Within r2SCAN, InSb-IV in Cmcm (+2.4% uniaxial strain along [001]) is found to have a cell volume per atom of 29.1 Å3/atom. In experiments on unstrained InSb (F-43m), the volume is 34.12 Å³/atom (diffraction). Within r2SCAN+U, Tl2U3NpO12 in #166 is found to have a Np atomic magnetic moment μ(Np) of 2.60 μ_B.